Computed values

| formula | symmetry | system | experimental value | functional | result |
|---|---|---|---|---|---|
| WMnK2O5 | P4mm | - | - | r2SCAN+U | maximum magnetic moment on an individual atom 4.04 Bohr magnetons; μ0M 0.00 T; E(lowest non-FM order) − E(FM) -18 meV per magnetic atom |
| Pd2LaGe2 | I4/mmm | - | - | WC | density of states N(E) averaged over approximately EF ± 0.2 eV 0.576 states/eV per atom |
| Hf2N2ClBr | R3m | sheet, 3 layers | - | PBE+D3(BJ) | cleavage energy Ecl 0.31 J m-2 |
| Cr3P | I-4 | NSP calculation | - | PBE | cell volume per atom 11.6 Å^3/atom |
| TiZrPb2O6 | R3 | - | - | HSE06 | magnetization M 0.00 μ_B/atom |
| In2Li3 | R-3m | - | formation enthalpy -130.5 kJ/mol (298 K, solution calorimetry in liquid tin) | PBEsol | E_f -0.33 eV per atom |
| CsBSe3 | Cc | - | - | r2SCAN+rVV10 | density 4.44 g/cc; ΔE vs. competing phases 6 meV/atom; E_coh 3.74 eV per atom |
| OsW3ScB5 | Cmcm | - | - | r2SCAN | E_f -0.46 eV per atom |